{"compound": "InCrBr3", "space_group": "C2/c", "method": "r2SCAN+rVV10", "hole mass in the heaviest direction [mₑ]": 10.78, "holes' distance to the next band at their edge [eV]": 0.04, "electrons' least distance to the next band, among the states near their edge [eV]": 0.00, "holes' least distance to the next band, among the states near their edge [eV]": 0.00}
{"compound": "Rb2UO4", "space_group": "I4/mmm", "method": "PBE", "formation energy [eV per atom]": -2.6, "experiment": "formation enthalpy = -452 kcal/mol (298 K, solution-reaction calorimetry)"}
{"compound": "Ni2FeOF5", "space_group": "I41md", "method": "r2SCAN+U", "density [g/cm³]": 4.71, "energy above competing phases [meV/atom]": 34}
{"compound": "rock-salt MgS", "space_group": "Fm-3m", "method": "PBEsol", "electron effective mass [electron masses]": 0.34}
{"compound": "LiZn2BO4", "space_group": "Pc", "method": "GW (G₀W₀@r2SCAN)", "calculated band gap [eV]": 5.6}
{"compound": "HfZrAsBr2", "space_group": "P3m1", "method": "r2SCAN+rVV10", "width of the hyperbolic range of photon energy [eV]": 1.15, "chroma C*": 14, "lightness L*": 66, "redness a*": -11, "yellowness b*": 9, "least plasma energy over polarisations [eV]": 0.51}
{"compound": "α-alumina", "system": "(0001) surface, 10.8 Å film", "method": "LDA", "calculated smallest direct gap [eV]": 4.934, "experiment": "bulk Al2O3 (sapphire, R-3c): band gap = 9.0 eV (300 K)"}
{"compound": "Y3Ni2", "space_group": "Cmmm", "method": "r2SCAN", "bulk modulus [GPa]": 65}
{"compound": "ScAl2N3", "space_group": "P3m1", "method": "r2SCAN", "formation energy [eV per atom]": -1.6}
{"compound": "Cs2EuAlO4", "space_group": "I-4", "method": "the free ion's multiplets", "free f ion's effective moment at 300 K [μB]": 3.1}
{"compound": "RaZrO3", "space_group": "Pm-3m", "method": "r2SCAN with spin-orbit coupling", "split-off energy of the valence edge in r2SCAN [eV]": 0.017, "spin splitting at the valence edge in r2SCAN [meV]": 0.000, "Rashba coefficient of the valence edge in r2SCAN [eV Å]": 0.00, "split-off energy of the conduction edge in r2SCAN [eV]": 0.098, "spin splitting at the conduction edge in r2SCAN [meV]": 0.000}
{"compound": "tungsten ditelluride", "system": "v_{W}^× in a sheet, 36-atom cell, W-rich", "method": "PBE", "formation energy [eV]": 2.1}
{"compound": "CaZn(SCN)4", "space_group": "P-1", "method": "r2SCAN", "volume [Å³ per atom]": 20}
{"compound": "NaCl-type barium selenide", "system": "at 1.5 GPa", "method": "WC", "hole mass (harmonic mean over directions) [m_e]": 0.444}
{"compound": "NaGa5Ti2O12", "space_group": "Pbam", "method": "r2SCAN", "static dielectric constant": 32}
{"compound": "TaWMo2", "space_group": "Fm-3m", "method": "LDA", "density of states within about 0.2 eV of the Fermi level [states/eV per atom]": 0.461}
{"compound": "MgCdSe2", "space_group": "P3m1", "method": "PBEsol", "volume [Å³ per atom]": 27}
{"compound": "Li2SO4·H2O", "space_group": "P21", "method": "HSE06", "calculated least direct gap [eV]": 7.70}
{"compound": "HfPdAs", "space_group": "P-62m", "method": "linear response in r2SCAN", "electron-phonon coupling λ": 0.83}
{"compound": "Li2Al2Si", "space_group": "Fdd2", "method": "r2SCAN", "density [g/cm³]": 1.83, "cohesive energy [eV/atom]": 3.04, "states at Fermi level [per eV per atom]": 0.179}
{"compound": "Ba3SrLu2Bi2O12", "space_group": "P-4m2", "method": "r2SCAN", "remark": "the crystal is unstable", "energy to give off O2 [eV per molecule]": 2.41}
{"compound": "Sc2AlN3", "space_group": "I4/mmm", "method": "PBEsol", "shear modulus (Hill average) [GPa]": 166.3, "Young's modulus (Hill average) [GPa]": 397.6, "elastic constant C11 [GPa]": 445.5, "elastic constant C12 [GPa]": 69.55, "elastic constant C13 [GPa]": 130.0, "elastic constant C33 [GPa]": 408.2}
{"compound": "K3Cu3FeF12", "space_group": "R-3", "method": "r2SCAN", "density [g/cm³]": 3.81, "energy above competing phases [meV/atom]": 19, "cohesive energy [eV/atom]": 3.97}
{"compound": "sodium metaborate", "space_group": "I-42d", "method": "HSE06", "magnetic moment [μB per atom]": 0.0}
{"compound": "dolomite CaMgC2O6", "space_group": "R-3", "method": "PBEsol", "shear modulus (Hill average) [GPa]": 45.93, "Young's modulus (Hill average) [GPa]": 118.9, "highest zone-centre vibration of the computed cell [cm⁻¹]": 1441, "energy of mixing from CaCO3 and MgCO3 in the R-3c structure [meV/atom]": -4.451, "Poisson's ratio (Hill average)": 0.295, "longitudinal speed of sound in a polycrystal [km/s]": 7.398, "experiment": "shear modulus = 45 GPa (dolomite, isotropic polycrystal average), Young's modulus = 116.6 GPa (dolomite), Poisson's ratio = 0.293 (295 K, Voigt-Reuss-Hill average of measured elastic constants), longitudinal speed of sound = 7.05 km/s (dolomite, isotropic polycrystal average)"}
{"compound": "SrGeSeS", "space_group": "Pmc21", "method": "r2SCAN+rVV10", "largest Brillouin figure n⁷p²/ρv [10⁻⁹ m² s/kg]": 35732, "change of the mean refractive index with pressure [10⁻³ per GPa]": 45.37, "largest stress-optic coefficient [per TPa]": 106.58, "largest acousto-optic figure of merit for longitudinal sound [10⁻¹⁵ s³/kg]": 570.84}
{"compound": "Rb4ICl3", "space_group": "Pm-3m", "method": "PBE", "hole mass (harmonic mean over directions) [m_e]": 1.383, "shear modulus (Hill average) [GPa]": 6.57, "Young's modulus (Hill average) [GPa]": 16.71, "highest zone-centre vibration of the computed cell [cm⁻¹]": 115.5, "Poisson's ratio (Hill average)": 0.272, "longitudinal speed of sound in a polycrystal [km/s]": 2.718}
{"compound": "P8S3", "space_group": "R3", "method": "r2SCAN+rVV10", "formation energy [eV per atom]": 0.0}
{"compound": "sodium hexafluorostannate", "space_group": "C2/m", "system": "no spin", "method": "r2SCAN+U", "formation energy [eV per atom]": -2.9}
{"compound": "LiPd4Al3", "space_group": "Im-3m", "method": "r2SCAN", "share of sunlight that a flat surface absorbs [%]": 25, "plasmonic quality −ε1/ε2 at 800 nm": 4.95, "reflectance at 800 nm [%]": 92, "transmittance of daylight through a film 10 nm thick [%]": 56, "contrast of the reflectance between polarisations at 800 nm [points]": 0, "ratio of the second-greatest to the greatest of the three principal plasma energies": 1}
{"compound": "Sr2CdAs2", "space_group": "Cmc21", "method": "the Wannier-Mott model (on r2SCAN's masses and permittivity)", "radius of the exciton by the Wannier-Mott model [Å]": 50.5, "binding energy of the exciton by the Wannier-Mott model [eV]": 0.016}
{"compound": "Pb3Zr2TiO9", "space_group": "Cm", "system": "+2.25% uniaxial strain along [001]", "method": "PBEsol", "calculated smallest direct gap [eV]": 2.834}